Simulation summary

K4SnSb2F14 (P-1); DFT (r2SCAN); volume 16.2 Å³/atom; vs measured: volume = 16.50 Å³/atom (298 K, diffraction)
Rb2CdNp2Se6 (C2/m); r2SCAN+rVV10; volume 32.5 Å³/atom
MgSc6Ir5 (Immm), (001) surface plane, 13.7 Å thick film; DFT (PBEsol); work function 3.82 eV
Ti2PtNiAl2 (P-6m2); PET-OMat-S (machine-learned potential); lowest optical phonon at the zone centre (negative if imaginary) 73.58 cm⁻¹
PdF4 (Fdd2); DFT (r2SCAN) (remark: signs depend on the cell's orientation); second-harmonic coefficient (d31) -24.5 pm/V; second-harmonic coefficient (d32) -18.3 pm/V; second-harmonic coefficient (d33) 0.89 pm/V
Co9Si4B2 (I-42m); DFT (r2SCAN); magnetisation 0.50 T; spin polarisation at Fermi level 17 %
Sb2Ga2PAs3 (Pmm2); hybrid DFT (HSE06); lowest optical phonon at the zone centre (negative if imaginary) -92.66 cm⁻¹
α-Al2O3 (R-3c), (Si_Al–Ge_Al) defect complex; DFT (r2SCAN); lowest energy found relative to the nearest pair (charge +2, 3.85 Å apart) -0.08 eV
Hg0.25Cd0.75S/InP interface, coherently strained to (110)-oriented InP; HSE06+SOC; hole barrier from the first layer into the second -0.709 eV; calculated first layer's gap 1.60 eV; calculated second layer's gap 1.38 eV
Ag2CuPS4 (I-4), (112) surface plane, terminated by S over 2 S, from the bulk band edges; DFT (r2SCAN); surface electron affinity 4.31 eV
Tl4Dy3ScS8 (R-3m); r2SCAN+rVV10; volume 24.9 Å³/atom
CaCo2Zn (R3m); DFT (r2SCAN); colour CIELAB (L*) 76; colour CIELAB (a*) -2; colour CIELAB (b*) 0.00; colour CIELAB (C*) 2